Be in P63/mmc, at 6 GPa; PBEsol; change in volume -4.398 %
trigonal Cs2PtC2 in P-3m1, no. 164; HSE06; computed smallest direct gap 1.939 eV
KNH2 in P21/m; HSE06+D3; net magnetic moment 0.00 μB/atom
hexagonal ScAuGe in P63mc, no. 186, external pressure of 2.5 GPa; PBEsol; lattice constant a 4.288 Å; lattice constant c 6.713 Å; density 9.774 g/cm³; mean distance to the nearest neighbour 2.643 Å; shortest distance from Au to its first shell of neighbours 2.558 Å; longest distance from Au to its first shell of neighbours 2.813 Å; vs experiment: ScAuGe (P63mc) at ambient pressure: a = 4.308, c = 6.846 Å (diffraction)
monoclinic BeBrCl in C2/m, no. 12; PBE+D3; density 2.81 g/cm³
Ru Σ7(21-30) GB + Hf; PBE; segregation energy -2.13 eV per solute; embrittling potency -0.342 eV per solute; segregation energy of the least bound solute -2.13 eV; boundary expansion 0.911 Å
zincblende GaP; r²SCAN; volume 20.6 Å³/atom; vs experiment: volume = 20.24 Å³/atom (diffraction)
Sr3Mn2O5(OH)2 in C2; r2SCAN+U+rVV10; net magnetic moment 0.00 μB/atom
tetragonal Tl2PdCl4 in P4/mmm, no. 123; r2SCAN+rVV10; volume 29.6 Å³/atom; vs experiment: volume = 31.39 Å³/atom (diffraction)
RhIn3 in Pm-3m; WC; computed band gap 0.00 eV
Ta5Sb4 in I4/m; PBE; density 12.07 g/cm³; energy above competing phases -45 meV/atom; cohesive energy 5.88 eV/atom; states at Fermi level 0.42 per eV per atom
B2 CoAl, under uniaxial strain of -1% in the [001] direction; optB88-vdW; volume 11.4 Å³/atom
cubic CaTiF6 in Fm-3m, no. 225; r2SCAN0; net magnetic moment 0.00 μB/atom
RbKPb2S3 in P-1; r2SCAN+rVV10; shear modulus 12 GPa; Young's modulus 29 GPa
tetragonal CeCoPa2O8 in P42/nnm, no. 134; r2SCAN+U; net magnetic moment 0.00 μB/atom
monoclinic TiOF2 in P2/m, no. 10; r²SCAN; electronic permittivity 3.58; lowest optical vibration -107 cm⁻¹; highest vibration at Γ, with the longitudinal shift 1026 cm⁻¹; largest principal refractive index 2.19; largest principal Born charge of Ti 9.16 e